| Compound | Theory | Spin moment of Cu [μB] | observed |
|---|---|---|---|
| dolerophanite (Cu$_{2}$O(SO$_{4}$)) | RPBE | 0.53 | ordered moment 0.86 μB (monoclinic dolerophanite, for Cu, 1.5 K, neutron powder diffraction) |